DFT results

MgMn2O4 (Imma) by r2SCAN+U => Bader partial charge averaged over Mg sites 1.75 e, Bader partial charge averaged over Mn sites 1.76 e, Bader partial charge averaged over O sites -1.32 e
SiCl3 (R-3, #148), +1.5% shear strain between [1-100] and [11-20] by rev-vdW-DF2 (remark: doubtful) => hole effective mass mh* harmonically averaged over directions 2.383 m₀
Hg3(AsO4)Cl (P213) by r2SCAN => E above hull 0.0 meV atom⁻¹, cohesive energy Ec 2.75 eV atom⁻¹, ρ 8.50 g/cm³, formation energy E_f calculated with spin–orbit coupling (SOC) -0.865 eV atom⁻¹
YCo6Si4 (yttrium cobalt silicide) (P-6m2, #187) by r2SCAN => Drude plasma frequency 2.36 eV, vF,rms 2.29 ×10⁵ m/s, ρ0λ product 22.8 ×10⁻¹⁶ Ω m², min. plasma freq. 2.05 eV, ωp,max 2.89 eV, ρλ product along the best axis 17.1 ×10⁻¹⁶ Ω m²
GaP (R-3m) by PBEsol => mean atomic volume 20 Å3/atom [measured: GaP (F-43m): volume = 20.24 Å³/atom (diffraction)]
BaSrVF6 (P-31c) by r2SCAN+U => depth of the other spin channel's band edge below the valence band maximum 5.08 eV, energy separation between the spin-up and spin-down conduction band minima 0.17 eV
AgPO4 (C2/c, #15) by r2SCAN => E above hull 47 meV atom⁻¹, cohesive energy Ec 4.33 eV atom⁻¹, ρ 4.09 g/cm³
diamond cubic Si (Fd-3m), As on Si's site next to interstitial C by HSE06 => binding energy (energy cost of separating the pair) for EF at the VBM -0.12 eV, binding energy (energy cost of separating the pair) for EF at midgap 0.21 eV, binding energy (energy cost of separating the pair) for EF at the CBM 0.87 eV, binding energy (energy cost of separating the pair) for neutral defects 0.67 eV